| compound | space group | case | theory | result | measured |
|---|---|---|---|---|---|
| CaRhGa₃ (100) surface | I4mm, No. 107 | slab thickness = 6.3 Å | DFT-r2SCAN | work function 3.9 eV | - |
| ordered Nb₂W₂.₅Mo₀.₅ | P4/mmm, No. 123 | substitutional Ta on the Nb site (site 1 of 2), 6.25% Ta-doped | DFT-PBEsol | density of states within about 0.4 eV of the Fermi level 0.550 states/eV per atom | - |
| Ba₄CoNbO₈ | Cmmm, No. 65 | T/K = 600 | r2SCAN+U | frequency below which heat is carried in 100 nm grains (50%) 55 cm-1; frequency below which heat is carried in 100 nm grains (90%) 252 cm-1 | - |
| Zr₈Ta₃SbO₂₆ | C2, No. 5 | - | DFT-HSE06 | theoretical least direct gap 4.32 eV | - |
| hexagonal iron monogermanide | P6/mmm, No. 191 | - | DFT-r2SCAN | volume 15 Å³/atom | FeGe (P213): volume = 12.89 Å³/atom (diffraction) |
| GaIn2BP4 | Pm | - | PET-OMat-S (machine-learned potential) | lowest optical phonon at the zone centre (negative if imaginary) 58.84 cm⁻¹ | - |
| scheelite-type calcium selenate | - | - | AM05 | electron effective mass 0.55 m_e | - |
| TaV₃B₆ (111) surface | Amm2, No. 38 | - | DFT-r2SCAN | surface energy 2.9 J/m2 | - |